First-principles data

Crystal & Symmetry & System & experiment & Theory & Remark & Result \\
\hline
MnCu4Au & Pmmm & - & - & r²SCAN & - & electric field gradient V$_{zz}$ at Mn -1.30 ×10²¹ V/m²; Mn quadrupolar coupling constant C$_{Q}$ (absolute value) 10.4 MHz; frequency of the uppermost Mn NQR line 3.10 MHz \\
ordered CoFe$_{2}$Te$_{0.5}$Se$_{2.5}$ & Pmm2, orthorhombic & - & - & r2SCAN with the gap of HSE06, with independent particles & - & k$_{film}$(193 nm) 1.12; n (film, λ = 193 nm) 2.16 \\
Mg2Ir5AlB2 & P4/mbm & - & - & r²SCAN & - & N(E$_{F}$) including spin-orbit coupling 0.26 per eV per atom; cohesive energy E$_{c}$ including the spin-orbit interaction 5.78 eV atom⁻¹ \\
monoclinic Ga$_{2}$O$_{3}$ & - & iron incorporated on the gallium sublattice, site 4i at 0.34 0 0.19 & - & HSE06 & - & free-to-bound emission linewidth at 300 K (hole capture in charge state -1) 0.67 eV \\
lithium indium uranium selenide (LiInUSe$_{3}$) & P2$_{1}$/m, monoclinic & - & - & r2SCAN+rVV10 & - & E$_{form}$ -1.1 eV atom⁻¹ \\
magnesium cadmium telluride (Mg$_{2}$CdTe$_{3}$) & Cc, monoclinic & - & - & HISS & - & theoretical electronic band gap at the HISS level 3.01 eV; theoretical smallest vertical gap relative to the band gap E$_{g}$, both from HISS 0.00 eV \\
Tl3PmDy2Se6 & C2/m & - & - & r2SCAN+rVV10 & 4f levels left out & E_above_hull 2 meV per atom; volumetric mass density 7.46 g/cc; formation energy per atom including spin-orbit coupling -1.567 eV atom⁻¹ \\
NdGa$_{3}$(BO$_{3}$)$_{4}$ & R32, rhombohedral & - & volume 9.77 Å³/atom (diffraction) & r²SCAN & - & volume 10 Å³/atom \\